DD-RSH-CAM with spin-orbit coupling gives Y3BiO6 in R-3 a computed excess of the least direct gap over the band gap by DD-RSH-CAM of 0.00 eV.

r2SCAN+rVV10 predicts that C12H12Br2CdN2O2 in P-1 has an elastic constant (C45) of -2.0 GPa, an elastic constant (C46) of -8.1 GPa and an elastic constant (C56) of -1.2 GPa.

r2SCAN+rVV10 with HSE06 band edges gives Se vacancy in BaSb2Se4 in P21/c (site 4e at 0.23 0.16 0.57) (remark: further charges may be stable) a transition level above valence band (+2/+1) of 0.59 eV, a transition level below conduction band (+2/+1) of 1.05 eV, a transition level above valence band (+1/0) of 0.66 eV and a transition level below conduction band (+1/0) of 0.99 eV.

DFT-r2SCAN gives La4NiAg3 in Pmm2 an electrons per atom (filled shells, La 5d) of 2.3, a band centre from the Fermi level (filled shells, La 5d) of -1.60 eV, an electrons per atom (filled shells, La 4f) of 0.1, a band centre from the Fermi level (filled shells, La 4f) of -1.54 eV, an electrons per atom (filled shells, Ni 3d) of 8.9 and a band centre from the Fermi level (filled shells, Ni 3d) of -1.73 eV.

r2SCAN+rVV10 predicts that NaErTe2 in R-3m has a shear modulus of 23 GPa and a Young's modulus of 57 GPa.

r2SCAN+rVV10 with HSE06 band edges predicts that the cubic AlAs(110)/trigonal Si3N4(10-10) interface has a valence offset (film less substrate) of 2.61 eV and a conduction offset (film less substrate) of -1.55 eV.

DFT-r2SCAN predicts that Ba2Ag6Ga3 in P-62m has a volume of 24 Å³ per atom.

DFT-HSE06 gives a substitutional Al dopant paired with an interstitial Li atom (Al(Ge)–Li(i)) in Ge a binding energy (positive if they attract) (Fermi level at the valence band's top) of 0.34 eV, a binding energy (positive if they attract) (Fermi level at mid-gap) of 0.34 eV, a binding energy (positive if they attract) (Fermi level at the conduction band's bottom) of 0.34 eV and a binding energy (positive if they attract) (between neutral defects) of 1.09 eV.

G0W0 from r2SCAN, plus r2SCAN's shift by spin-orbit coupling predicts that Cs2HgSe2 in Pbam (on the r2SCAN+rVV10 structure) has a computed least direct gap of 3.74 eV. In the lab, it shows a band gap of 2.9 eV (powder, diffuse reflectance).

DFT-HSE06 predicts that RbYIn2F6 in R3 (remark: doubtful) has a lowest optical phonon at the zone centre (negative if imaginary) of 28.64 cm⁻¹.

r2SCAN+rVV10 gives amorphous 49.1ZrO2-13.8La2O3-25.2SiO2-11.9Y2O3 (mol%) (remark: a learned potential made the glass) a Cahill-Pohl minimum thermal conductivity at 300 K of 0.95 W/(m K), a Cahill-Pohl minimum thermal conductivity at high temperature of 1.1 W/(m K), a longitudinal speed of sound of 5.35 km/s and a transverse speed of sound of 2.81 km/s.

r2SCAN+rVV10 gives InCr3VTe8 in R3m a states at Fermi level with spin-orbit coupling of 0.21 per eV per atom.